First-principles data

Ca2SbO3(OH)3 (space group Pmn2_1)
functional: r²SCAN
theoretical band gap: 4.34 eV

SiSn (space group P3m1)
functional: vdW-DF2
theoretical band gap: 0.49 eV

KLiTe (space group P4/nmm)
functional: mBJ+SOC
theoretical band gap: 3.83 eV

Mn2P2S3Se3 (space group R3)
functional: HSE
theoretical band gap: 2.58 eV

KAgO (space group I4/mmm)
functional: HSE
theoretical band gap: 2.89 eV

BN (space group P-6m2)
functional: HSE06@PBE
theoretical band gap: 5.63 eV
expt.: optical gap 6.04 eV (deep-UV cryogenic micro-photoluminescence of the exciton)

CaP2SO9 (space group P2_1)
functional: DD-r2SCANH
theoretical band gap: 10.10 eV

Pb2ZrTiO6 (space group P4mm)
functional: DFT-LDA
theoretical band gap: 2.38 eV

cubic BAs
functional: HSE06@PBE
theoretical band gap: 1.83 eV
expt.: band gap 1.82 eV (cubic (zinc blende), single crystal, 300 K, UV-visible absorption)

Hg2UO4 (space group Cmmm)
functional: HSE
theoretical band gap: 3.02 eV

Ti2GaN (space group P6_3/mmc)
functional: r²SCAN
theoretical band gap: 0.00 eV

Ga3PAs2 (space group I-4m2)
functional: PBE+D3
theoretical band gap: 0.90 eV

CsSb3O4I2 (space group P1)
functional: DD-RSH-CAM with spin-orbit coupling
theoretical band gap: 3.45 eV

Zn4SbPI2 (space group Pc)
functional: r2SCAN+rVV10
theoretical band gap: 1.95 eV

CsBeBN2 (space group Pmc2_1)
functional: r2SCAN+rVV10
theoretical band gap: 1.12 eV

CaAl2Si2O8 (space group P4_2nm)
functional: r²SCAN
theoretical band gap: 5.50 eV

PbZrF6 (space group P-6)
functional: HSE
theoretical band gap: 6.16 eV

rock-salt CaTe (space group Fm-3m), +1% biaxial strain in the (001) plane
functional: GW (G0W0 from PBE)
theoretical band gap: 2.81 eV
expt.: unstrained CaTe (Fm-3m): optical gap 4.1 eV

TaI3Br (space group C2)
functional: DD-r2SCANH with spin-orbit coupling
theoretical band gap: 1.76 eV

Ge(SeO3)2 (space group Pa-3)
functional: GW (G0W0 from r2SCAN)
theoretical band gap: 5.96 eV
expt.: Ge(SeO3)2 (P21/c): band gap 5.27 eV (powder, optical diffuse reflectance)

Cu2Al3 (space group P-3m1), +1% biaxial strain in the (0001) plane
functional: GGA-PBEsol
theoretical band gap: 0.00 eV

rhombohedral BiFeO3 (space group R3c)
functional: HSE
theoretical band gap: 3.17 eV

YSc2AlN4 (space group I-4m2)
functional: r²SCAN
theoretical band gap: 0.76 eV

K2SeBr2Cl4 (space group I4/m)
functional: HSE
theoretical band gap: 2.80 eV